## monoclinic Sr₆Ca₂Mn₃Fe₅O₂₄ in P2, #3
DFT-HSE06 results
calculated electronic band gap: 0.00 eV

## orthorhombic SrReO₃ in Cmc2₁, #36
DFT-HSE06 results
calculated electronic band gap: 2.36 eV

## orthorhombic Li₂PbI₄ in Imma, #74
DFT-r2SCAN results
calculated electronic band gap: 1.55 eV

## tetragonal ordered Rb₂Al₀.₅In₂.₅ in I4mm, #107
GW (G₀W₀@HSE06) results
calculated electronic band gap: 0.53 eV

## orthorhombic Sr₃MgSiN₄ in Pnna, #52
DFT-HSE06 results
calculated electronic band gap: 2.54 eV

## wurtzite MgSe in P63mc, +1.5% biaxial strain in the (11-20) plane, other dimensions held
DFT-HSE06 results
calculated electronic band gap: 3.53 eV
measured: unstrained MgSe (zinc blende, F-43m): band gap = 4.05 eV (300 K)

## rhombohedral Mg₂Cd₃Se₃Te₂ in R3m, #160, -3.6% uniaxial strain along [0001], other dimensions held
B1WC results
calculated electronic band gap: 1.32 eV

## FrAg3S2 in C2/m
DFT-HSE06 results
calculated electronic band gap: 2.95 eV

## Ba3Er2O5Cl2 in I4/mmm
DFT-r2SCAN results
remark: 4f levels left out
calculated electronic band gap: 4.23 eV

## orthorhombic MgZn₃S₂Se₂ in Fmm2, #42, on the lattice of MgCd3S2Se2
DFT (LDA) results
calculated electronic band gap: 0.94 eV

## NaAgCdF4 in Imma
DFT-r2SCAN results
calculated electronic band gap: 2.07 eV

## monoclinic NaGe in C2/c, #15
DFT-r2SCAN results
calculated electronic band gap: 1.07 eV

## monoclinic Nb₃WMo₂(010) surface in Cm, #8, 6.4 Å film
DFT-HSE06 results
calculated electronic band gap: 0.00 eV

## Ga7P4Sb3 in R3m
mBEEF results
calculated electronic band gap: 0.00 eV

## BaCuSeF in P4/nmm
DD-RSH-CAM results
calculated electronic band gap: 3.34 eV
measured: band gap = 3.0 eV (optical measurement)

## rhombohedral Na₃In₃OsO₈ in R-3m, #166
DFT-HSE06 results
calculated electronic band gap: 1.09 eV

## monoclinic CsCaCuH₄ in P2₁/m, #11
DFT-HSE06 results
calculated electronic band gap: 3.42 eV

## cubic BaPtCd in F-43m, #216
DFT-HSE06 results
calculated electronic band gap: 0.00 eV

## monoclinic BaSrNb₄O₁₂ in P2/m, #10
AM05 results
calculated electronic band gap: 2.64 eV
measured: Sr0.5Ba0.5Nb2O6 (tetragonal tungsten bronze, P4bm): band gap = 3.26 eV (ceramic, spectroscopic ellipsometry)

## monoclinic B₆AsP₅ in C2, #5
an optimally tuned hybrid with spin-orbit coupling results
calculated electronic band gap: 2.02 eV

## Pd2AgGa, (110) film, about 8 Å thick
DFT-HSE06 results
calculated electronic band gap: 0.00 eV

## Ca₄Bi₁.₄₆₇As₀.₅₃₃O in I4/mmm, #139, random solid solution
DFT-HSE06 results
calculated electronic band gap: 1.56 eV

## rhombohedral TaSn₂S₆ in R-3, #148, +0.75% shear strain between [11-20] and [0001]
HSE12s results
calculated electronic band gap: 0.00 eV

## tetragonal ordered Mg₀.₆Zn₀.₄O in I4/mmm, #139, +5.4% shear strain between [001] and [100]
WC results
calculated electronic band gap: 2.15 eV

## chalcopyrite AgAlS2 in I-42d, +1.5% shear strain between [110] and [001]
DD-RSH-CAM results
calculated electronic band gap: 3.67 eV
measured: unstrained AgAlS2 (chalcopyrite, I-42d): band gap = 3.13 eV

## tetragonal LaPd₆Bi in P4/mmm, #123
DFT-HSE06 results
calculated electronic band gap: 0.00 eV

## monoclinic Eu₅Ru₂O₁₂ in C2/m, #12
DFT-r2SCAN results
calculated electronic band gap: 0.27 eV

## triclinic C₁₆H₂₀INO₂ in P-1, #2
DFT-HSE06 results
calculated electronic band gap: 2.42 eV

## Tl2CaInCl5 in Cmc21
r²SCAN+rVV10 results
calculated electronic band gap: 2.88 eV

## Mo5N6 in P63/mcm
DFT-r2SCAN results
calculated electronic band gap: 0.00 eV

## tetragonal CaAl₂Cu₄ in I4/mmm, #139, on the lattice of CaMg2Cu4
r²SCAN+D4 results
calculated electronic band gap: 0.00 eV

## triclinic C₁₆H₂₀N₆O₈Zn in P-1, #2
DFT-HSE06 results
calculated electronic band gap: 3.11 eV